DFT results

HfGa<sub>2</sub>Br<sub>6</sub> (No. 162) by r²SCAN+rVV10 → heat of formation -1.10 eV per atom
AgZr<sub>6</sub>Te<sub>2</sub> (No. 189) by r²SCAN → heat of formation -0.49 eV per atom
Sn<sub>2</sub>Ni<sub>4</sub>MgSr (No. 166) by GGA-PBEsol → heat of formation -0.25 eV per atom
In<sub>3</sub>Au<sub>2</sub>PdSc<sub>3</sub> (No. 189) by r²SCAN → heat of formation -0.80 eV per atom
K<sub>3</sub>H<sub>2</sub>Cl (No. 164) by r²SCAN+rVV10 → heat of formation -0.96 eV per atom
CrRh2Sn (Fm-3m) by r²SCAN → heat of formation -0.38 eV per atom
PbB<sub>2</sub>Se<sub>2</sub>S<sub>2</sub> (No. 5) by r²SCAN → heat of formation -0.44 eV per atom
RhGa8 (C2/m) by r²SCAN → heat of formation -0.14 eV per atom
Ga<sub>2</sub>Tl<sub>2</sub>Se<sub>3</sub>S (No. 42) by r²SCAN → heat of formation -0.69 eV per atom
orpiment (As<sub>2</sub>S<sub>3</sub>) by PET-MAD (a learned potential that was trained on r²SCAN), at its own relaxed structure and not DFT's → heat of formation -0.16 eV per atom [experimental value: formation enthalpy -92 kJ/mol (with the value derived for the crystal, at 298 K, by fluorine combustion calorimetry)]
PtIr3Al4 (Im-3m) by RPA@PBEsol (remark: doubtful: it includes the strain energy of another functional's geometry) → heat of formation -0.91 eV per atom
Nb<sub>4</sub>CsO<sub>10</sub> (No. 14) by r²SCAN → heat of formation -2.82 eV per atom
C<sub>7</sub>H<sub>6</sub>P<sub>2</sub> (No. 4) by r²SCAN+rVV10 (remark: doubtful: it includes the strain energy of another functional's geometry) → heat of formation 0.05 eV per atom
Np<sub>3</sub>Si<sub>2</sub> (No. 127) by r²SCAN → heat of formation -0.51 eV per atom
PaSc<sub>2</sub>Na<sub>2</sub>Se<sub>6</sub> (No. 12) by r²SCAN+rVV10 → heat of formation -1.76 eV per atom
Hg4SiO4 (C2/m) by r²SCAN+rVV10 → heat of formation -1.21 eV per atom
ZrNp<sub>2</sub>Rb<sub>3</sub>Se<sub>6</sub> (No. 12) by r²SCAN+rVV10 → heat of formation -1.70 eV per atom
AgPdMg<sub>4</sub> (No. 216) by r²SCAN → heat of formation -0.35 eV per atom
Mg<sub>4</sub>GeBiI (No. 164) by r²SCAN+rVV10 → heat of formation -0.49 eV per atom
wurtzite BeO by revPBE → heat of formation -2.59 eV per atom [experimental value: formation enthalpy -609.6 kJ/mol, or -3.159 eV/atom (wurtzite, 298 K)]
AgPt<sub>4</sub>La (No. 187) by r²SCAN → heat of formation -0.71 eV per atom
La4BiPSe2 (P2/m) by r²SCAN+rVV10 → heat of formation -1.91 eV per atom
PdK<sub>2</sub>Te<sub>3</sub>O<sub>12</sub> (No. 166) by r²SCAN → heat of formation -1.18 eV per atom
PdNiGe (No. 189) by r²SCAN → heat of formation -0.40 eV per atom